Calculated properties

Within r2SCAN+U, delafossite CuFeO2 in R-3m is found to have a band-gap shift per unit pressure of -8.0 meV/GPa, a calculated volume deformation potential of the band gap aV of 1.19 eV, a calculated slope of the minimum direct gap vs. ln(V/V0) of 0.70 eV, a fractional change in magnetic moment per fractional change in volume of 0.06 and a bulk modulus of 149 GPa. When it is measured, the bulk modulus is 156 GPa (3-layer polytype, powder, high-pressure XRD to 10 GPa).
Within DFT (r2SCAN), Cs2Sb4O11 in C2/m is found to have a band-gap shift per unit pressure of 88.3 meV/GPa, a calculated volume deformation potential of the band gap aV of -7.64 eV, a calculated slope of the minimum direct gap vs. ln(V/V0) of -7.76 eV and a bulk modulus of 86.5 GPa.
C12H14Cl2I4N2Pb in P21/c was studied in r2SCAN+rVV10, where its band-gap shift per unit pressure equals -35.1 meV/GPa, its calculated volume deformation potential of the band gap aV equals 0.38 eV, its calculated slope of the minimum direct gap vs. ln(V/V0) equals 0.37 eV and its bulk modulus equals 10.8 GPa.
Within r2SCAN+rVV10, V(CN2)F in Cmcm is found to have a band-gap shift per unit pressure of 3.6 meV/GPa, a calculated volume deformation potential of the band gap aV of -0.13 eV, a calculated slope of the minimum direct gap vs. ln(V/V0) of 0.01 eV, a fractional change in magnetic moment per fractional change in volume of 0.02 and a bulk modulus of 37.1 GPa.
Within DFT (r2SCAN), NaTiO₅As in P2₁/c, monoclinic is found to have a band-gap shift per unit pressure of -9.0 meV/GPa, a calculated volume deformation potential of the band gap aV of 0.73 eV and a bulk modulus of 81.7 GPa.
Within r2SCAN+rVV10, ThBaBr₆ in Pmma, orthorhombic is found to have a band-gap shift per unit pressure of 10.4 meV/GPa, a calculated volume deformation potential of the band gap aV of -0.29 eV, a calculated slope of the minimum direct gap vs. ln(V/V0) of -0.75 eV and a bulk modulus of 27.8 GPa.
TiCu₂Rb₂S₄ in P4₂/mcm, tetragonal was studied in DFT (r2SCAN), where its band-gap shift per unit pressure equals -10.1 meV/GPa, its calculated volume deformation potential of the band gap aV equals 0.37 eV, its calculated slope of the minimum direct gap vs. ln(V/V0) equals 1.19 eV and its bulk modulus equals 36.3 GPa.
Within r2SCAN+rVV10, ZnCd₃Te₄ in P-43m, cubic is found to have a band-gap shift per unit pressure of 79.8 meV/GPa, a calculated volume deformation potential of the band gap aV of -3.58 eV, a calculated slope of the minimum direct gap vs. ln(V/V0) of -3.58 eV and a bulk modulus of 44.9 GPa.
Within DFT (r2SCAN), VLaBa₂O₆ in Fm-3m, cubic is found to have a band-gap shift per unit pressure of 16.8 meV/GPa, a calculated volume deformation potential of the band gap aV of -2.32 eV, a calculated slope of the minimum direct gap vs. ln(V/V0) of -2.37 eV and a bulk modulus of 138 GPa.